HSE06+SOC predicts that ordered CdTe0.2S0.8 (I-4m2) has a 900 K intrinsic carrier concentration of 1.7e+16 cm^-3.

r2SCAN predicts that MgPd4Pt (Cmmm) has an rms Fermi velocity of 3.25 10⁵ m/s, an ω_p,a of 4.67 eV, a plasma frequency along the b axis of 4.06 eV and a c-axis plasma energy ħω_p of 4.57 eV.

r2SCAN predicts that SrMg3In (P4/nmm) has a magnetic moment per atom of 0.00 μ_B/atom.

PBEsol gives TaW4Mo4 (I4/mmm) a bulk modulus B_0 of 293 GPa.

r2SCAN+rVV10 predicts that P4/mmm FeNi(001) on I222 Ag2BaSnS4(001) has a minimum atom–atom distance between film and substrate of 2.14 Å and an interface dipole of -0.29 eV.

r2SCAN predicts that NiCu3 (P-6m2) (remark: metallic, and in good metals electrons carry most of the heat) has a B/G of 2.74, a speed of longitudinal sound waves of 5.33 km s⁻¹, a transverse speed of sound of 2.64 km s⁻¹, a mean sound velocity v_m of 2.96 km s⁻¹, a Debye temperature T_D of 395 K and a minimal lattice thermal conductivity (k_min) of 1.2 W m-1 K-1.

r2SCAN+U predicts that BaCoP2O7 (P-1) has a formation enthalpy of -2.64 eV atom⁻¹.

PBEsol gives magnesium monosulfide (P63mc) a total (electronic + ionic) dielectric constant of 6.7. Experiment gives MgS (rock salt, Fm-3m) a static permittivity of 11.

r2SCAN+rVV10 gives Rb2AgICl4 (C2/c) a volume per atom of 35.0 Å3/atom.

PBE+U gives spinel zinc iron oxide (Fd-3m) a calculated minimum vertical gap between the valence and conduction bands of 1.74 eV. In the lab, ZnFe2O4 (Fd-3m) shows a smallest direct gap of 2.33 eV (spinel, ceramic, optical, partially inverted spinel, diffuse reflectance).

r2SCAN predicts that ScFe4Zn8 (I4/mmm) has an optical absorption per unit volume of a small spherical particle in water between 400 and 700 nm of 13 μm²/μm³ and an optical absorption per unit volume of a small spherical particle in water between 700 and 1350 nm of 5.2 μm²/μm³.

r2SCAN predicts that Zr2TaRu (Imm2) has a N_4d(E_F) of Zr in states/(eV·Zr atom) of 0.72, a N_5d(E_F) of Ta in states/(eV·Ta atom) of 1.01 and a N_4d(E_F) of Ru in states/(eV·Ru atom) of 0.30.

r2SCAN+rVV10 gives MnHf3Se8 (R-3m) a N(E_F) of 0.16 per eV per atom.

r2SCAN+rVV10 gives Y8AsTe4S3 (R-3m) a dip position in the reflection spectrum of 420 nm and a reflectivity at the dip of 22 %.

r2SCAN+U predicts that Ba3FeO5 (Fmmm) has a d ln M/d ln V of -0.06 and a bulk modulus B of 77.0 GPa.

r2SCAN predicts that disodium hexatitanate (C2/m) has a formation enthalpy of -3.16 eV atom⁻¹. When Na2Ti6O13 (C2/m) is measured, the formation enthalpy is -6320 kJ/mol (powder, 298.15 K, hydrofluoric acid solution calorimetry).

r2SCAN predicts that TiTaRh2 (P4/mmm) has a formation enthalpy of -0.61 eV atom⁻¹.

r2SCAN with HSE06 band edges predicts that a Hf interstitial in Lu4Hf3O12 (P-1) has a (3+/4+) thermodynamic transition level above the valence band edge of 3.93 eV, a (3+/4+) thermodynamic transition level below the conduction band edge of 2.27 eV, a (2+/3+) thermodynamic transition level above the valence band edge of 4.00 eV and a (2+/3+) thermodynamic transition level below the conduction band edge of 2.20 eV.

r2SCAN predicts that Ho2Au2Sn (P42/mnm) has a N_5d(E_F) of Ho in states/(eV·Ho atom) of 0.42, a N_5d(E_F) of Au in states/(eV·Au atom) of 0.036, a N_5s(E_F) of Sn in states/(eV·Sn atom) of 0.027 and a N_5p(E_F) of Sn in states/(eV·Sn atom) of 0.25.

r2SCAN predicts that SrCu3Ge (P4/nmm) has a mean net atomic charge of Sr from Bader analysis of 1.37 e, a mean net atomic charge of Cu from Bader analysis of -0.26 e and a mean net atomic charge of Ge from Bader analysis of -0.58 e.

r2SCAN+U gives trinickel bis(orthophosphate) (P-1) a Neel temperature of 21 K, a mean-field estimate of the ordering temperature of 31 K, a paramagnetic Curie–Weiss temperature of -23 K, a total magnon bandwidth W_mag of 10 meV, a maximum spin-wave velocity of 3.1 km s⁻¹ and a lowest magnon velocity of 1.4 km s⁻¹. As measured, Ni3(PO4)2 (P21/c) has a Néel temperature of 17.1 K (roughly).

r2SCAN+U gives MnRhTaO6 (P42nm) an EFG tensor eigenvalue V_zz for Ta of -7.13 ×10²¹ V/m², a tantalum electric field gradient (EFG) asymmetry parameter of 0.21, a Ta quadrupolar coupling constant C_Q (absolute value) of 547 MHz and a highest Ta NQR frequency of 117 MHz.

PBEsol+D3(BJ) predicts that TeAsI (P21/m) (biaxial ε_∥ = +2.4%, (100) plane) (remark: doubtful) has an average electron effective mass of 0.23 m_0.

r2SCAN predicts that GdMoO4Br (P-1) (T/K = 300) has a cubic-to-harmonic force ratio in percent at classical thermal displacements of 15, a percentage share of four-phonon interactions in the scattering of heat-conducting phonons of 26 and a tunnelling contribution as a percentage of thermal conductivity of 32.